{"formula": "RhSSn", "sg": "P2₁/c", "case": "T = 300 K", "xc": "r²SCAN", "lattice thermal conductivity (κl) along [100] [W/m·K]": 15, "lattice thermal conductivity along the b axis [W/m·K]": 14, "c-axis lattice thermal conductivity [W/m·K]": 14}
{"formula": "AlCs₂F₈Ga", "sg": "I4/mmm", "xc": "r²SCAN", "V/N [Å^3/atom]": 15.6}
{"formula": "ordered ScTe₀.₂₅Se₀.₇₅", "sg": "Pmmm", "xc": "r²SCAN", "T_vis of a 10 nm film [%]": 77, "spectral extent of optical hyperbolicity [eV]": 0.00, "interband ε2 averaged over 800–2500 nm": 11}
{"formula": "Cu₂O₇Sr₄", "sg": "P2₁/c", "case": "point defect V_{Sr}, 4e (0.29, 0.73, 0.44), μi from equilibrium with the host's decomposition phases", "xc": "r2SCAN with HSE06 band edges", "remark": "further charges may be stable", "E_form at the VBM (q = +2) [eV]": 2.79, "E_form at the VBM (q = 0) [eV]": 3.49, "E_form at the VBM (q = -2) [eV]": 5.66}
{"formula": "AlInLi₂Te₄", "sg": "I4̄", "xc": "r²SCAN", "volumetric mass density [g/cc]": 4.35, "energy above the convex hull of competing phases [meV per atom]": -1, "cohesive energy Ec [eV atom⁻¹]": 3.10}
{"formula": "Ca₂O₈V₃", "sg": "C2/m", "xc": "r2SCAN+U+rVV10", "remark": "the magnetic order is undecided", "largest atomic magnetic moment [μ_B]": 0.81, "spontaneous magnetization [T]": 0.23, "energy advantage of parallel spin alignment over the best alternative arrangement [meV per magnetic atom]": 0.0}
{"formula": "Hf8Ir4As3P", "sg": "Cm", "xc": "DFT-LDA", "remark": "doubtful: it includes the strain energy of another functional's geometry", "enthalpy of formation [eV atom⁻¹]": -0.97}
{"formula": "S₄Ti₃V", "sg": "P2/m", "xc": "r²SCAN", "zz component of the V electric-field-gradient tensor in its principal axis system [×10²¹ V/m²]": 1.24, "electric field gradient asymmetry η at the vanadium nucleus": 0.53, "abs(CQ) for V [MHz]": 1.55, "V NQR frequency ν_NQR (highest line) [MHz]": 0.323}
{"formula": "RhTe₄V", "sg": "Cm", "xc": "r2SCAN+rVV10", "net magnetization [Bohr magnetons per atom]": 0.00}
{"formula": "glassy O-Te (33.3 at.% Te, balance O)", "case": "point defect Ti_{Te}", "xc": "HSE", "remark": "this method missed its lab check; a learned potential made the glass; only 2 of 6 sites gave a value", "standard deviation over sites of the vertical charge transition level above the VBM, charge -2 to -1 [eV]": 0.28}
{"formula": "Co₃Ge₇", "sg": "Im3̄m", "xc": "r²SCAN", "PDOS(EF) of cobalt 3d orbitals per eV per atom of Co": 0.20, "PDOS(EF) of germanium 4s orbitals per eV per atom of Ge": 0.033, "PDOS(EF) of germanium 4p orbitals per eV per atom of Ge": 0.12}
{"formula": "Cm2B4O9", "sg": "P-1", "xc": "r²SCAN", "abs(ms) on Cm (SOC) [μ_B]": 6.26}
{"formula": "BiMgNi₂O₆", "sg": "R3", "xc": "r2SCAN+U", "Bader partial charge averaged over Bi sites [e]": 2.54, "Bader partial charge averaged over Mg sites [e]": 1.76, "Bader partial charge averaged over Ni sites [e]": 1.39, "Bader partial charge averaged over O sites [e]": -1.18}
{"formula": "MgPTe₃", "sg": "C2/m", "case": "T = 600 K", "xc": "r2SCAN+rVV10", "κ_lat [W/m·K]": 1.1, "isotopically pure κph [W/m·K]": 1.1, "polycrystalline lattice thermal conductivity (100 nm grain size) [W/m·K]": 0.86, "lattice thermal diffusivity [mm²/s]": 0.82, "constant-volume heat capacity [MJ/(m³ K)]": 1.33, "heat-capacity-weighted anharmonic linewidth (% of frequency)": 6.4}
{"formula": "RhPTe", "sg": "P21/c", "xc": "r²SCAN", "energy above the ground-state hull [meV per atom]": 16, "cohesive energy Ec [eV atom⁻¹]": 4.29, "volumetric mass density [g/cc]": 7.51, "formation energy E_f calculated with spin–orbit coupling (SOC) [eV atom⁻¹]": -0.587}
{"formula": "Lu₄Te₅", "sg": "P6₃/mmc", "xc": "r²SCAN", "enthalpy of formation [eV atom⁻¹]": -1.38}
{"formula": "AlBa₂In₄Zn₃", "sg": "P4̄m2", "xc": "r²SCAN", "optical dielectric constant (real part, 633 nm)": -2.6, "imaginary relative permittivity (2nk) at 633 nm": 21}
{"formula": "Ga₂GeS₆Sn", "sg": "Fdd2", "xc": "vdW-DF2", "enthalpy of formation [eV atom⁻¹]": -0.55}
{"formula": "Co₂SrZn₉", "sg": "I4₁/amd", "xc": "r2SCAN with spin–orbit coupling", "orbital moment of Co for c-axis magnetisation [μ_B]": 0.086, "m_orb(Co) for M ∥ a [μ_B]": 0.090}
{"formula": "InAlTe3", "sg": "Cc", "xc": "r2SCAN+rVV10", "compression modulus [GPa]": 25}
{"formula": "BiGa2AlN4", "sg": "Fmm2", "xc": "MACE-MPA-0 (machine-learned potential)", "V/N [Å^3/atom]": 13.3}
{"formula": "HfRh deposited on a-HfO₂", "xc": "r2SCAN with HSE06 band edges", "remark": "a learned potential made the glass; doubtful", "hole injection barrier [eV]": 4.24}
{"formula": "Ba₅Nb₄O₁₅", "sg": "P3̄m1", "xc": "HSE", "calculated Eg^dir [eV]": 4.27, "volumetric mass density [g/cc]": 6.28, "energy above the convex hull of competing phases [meV per atom]": -21, "experimental value": "smallest direct gap = 3.9 eV (powder, diffuse reflectance)"}
{"formula": "IrPt₆Rh₅", "sg": "Immm", "xc": "r²SCAN", "Im ε_inter at ħω = 3 eV": 13, "Im ε_inter at ħω = 5 eV": 4.0}
{"formula": "C8H15AlN4O8P2", "sg": "P-1", "xc": "r2SCAN+rVV10", "shear modulus of elasticity [GPa]": 9.1, "Young's modulus (Y) [GPa]": 24.2, "Poisson coefficient": 0.32, "volumetric mass density [g/cc]": 1.77, "modulus of hydrostatic compression [GPa]": 20.5, "universal anisotropy factor AU": 2.8}
{"formula": "C4H10O", "sg": "P1", "xc": "r2SCAN+rVV10", "C11 [GPa]": 29.0, "C12 [GPa]": 6.0, "C13 [GPa]": 5.7, "C22 [GPa]": 17.1, "C23 [GPa]": 12.1, "C33 [GPa]": 16.8}
{"formula": "MgGeP2", "sg": "P-4m2", "case": "electrons", "xc": "r2SCAN with spin–orbit coupling", "remark": "The undoped crystal's own electrons and holes change the coefficient by 10 μV/K or more up to 10¹⁸ per cm³ at 600 K and up to 10¹⁹ at 900 K, and the second set's often at heavier doping and lower temperature too. Those values hang on the gap, and on giving electrons and holes the same relaxation time. r2SCAN usually makes a gap too narrow. HSE06 gives these bands a gap of 1.01 eV", "thermoelectric power (TEP) at 600 K with doping of 1e+18 per cubic centimetre [μV/K]": -411, "thermoelectric power (TEP) at 600 K with doping of 1e+19 per cubic centimetre [μV/K]": -284, "thermoelectric power (TEP) at 600 K with doping of 1e+20 per cubic centimetre [μV/K]": -120}
{"formula": "Ba2AuGa4Ge3", "sg": "P-4m2", "xc": "r²SCAN", "enthalpy of formation [eV atom⁻¹]": -0.47}
{"formula": "L12 CrPt₃", "sg": "Pm3̄m", "xc": "rVV10", "remark": "without LO-TO splitting", "highest optical phonon frequency at Γ [cm⁻¹]": 193}
{"formula": "Sr6CaSn(BO3)6", "sg": "R-3", "xc": "r²SCAN", "electron Fröhlich coupling constant": 3.41, "e⁻ polaron binding energy [meV]": 183, "polaron effective mass m*p (electron) [m_e]": 1.4, "hole Fröhlich parameter αh": 15.1, "mean longitudinal optical phonon energy [meV]": 51}
{"formula": "FePPt", "sg": "P4/nmm", "xc": "r²SCAN", "enthalpy of formation [eV atom⁻¹]": -0.27}
{"formula": "perovskite F₃MnNa", "xc": "r2SCANh", "shear modulus of a randomly oriented polycrystal [GPa]": 29.4, "Young's modulus of a randomly oriented polycrystal [GPa]": 77.1, "Poisson coefficient ν in the isotropic approximation": 0.314, "elastic constant C11 [GPa]": 130, "elastic constant C12 [GPa]": 45.5, "elastic constant C13 [GPa]": 57.2}